Task: estimate the r2SCAN result for LiNbO3-type MgTiO3 (R3c).
Answer: axial thermal expansivity (1/a)(da/dT) at 300 K 7.9 ppm/°C, α_b (300 K) 7.9 ppm/°C and linear thermal expansion coefficient along the c axis at 300 K 7.7 ppm/°C
Experiment gives MgTiO3 (R-3) a linear thermal expansion coefficient of 7.9 10⁻⁶/K (powder, in the basal plane, 298 to 473 K, high-temperature XRD). Experiment gives MgTiO3 (geikielite, R-3) a linear thermal expansion coefficient of 11 10⁻⁶/K (powder, along c, 298 K, 25 C value of fit over 25-890 C, X-ray diffraction).

Task: estimate the r2SCAN+U result for KPuO4 (C2/c).
Answer: mean Bader basin volume V_Bader of K 19.5 Å3, mean Bader basin volume V_Bader of Pu 13.5 Å3 and mean Bader basin volume V_Bader of O 15.7 Å3

Q: What does PBEsol give for TiMnO4 (P2_1/c) ((001) plane strained biaxially by +2%, remaining dimensions unchanged)?
A: The total magnetic moment per atom is 0.0 μB/atom.

Task: estimate the r2SCAN+U result for CdCr2SnO6 (R3).
Answer: calculated smallest direct gap 2.68 eV and calculated band gap with SOC 2.41 eV

Task: estimate the r2SCAN+U result for Na3WF8 (C2/c).
Answer: total magnetic moment per atom 0.1 μB/atom

Task: estimate the r2SCAN result for Zn2GeSiAs4 (I-42m).
Answer: convex hull distance ΔE_hull 35 meV/atom, cohesion energy 3.09 eV per atom and density 5.02 g cm⁻³

Q: What does r2SCAN with HSE06 band edges give for a Ba vacancy in barium calcium tungsten oxide (Ba2CaWO6) (I4/m) (optimal growth conditions for forming the defect) (remark: further charges may be stable)?
A: The ΔH_f (E_F = E_VBM + E_g/2) is 1.11 eV.

Task: estimate the r2SCAN with HSE06 band edges result for interstitial O in Sc2TeO6 (P42/mnm) (remark: further charges may be stable).
Answer: (0/2-) thermodynamic transition level above the valence band edge 2.48 eV and (0/2-) thermodynamic transition level below the conduction band edge 1.86 eV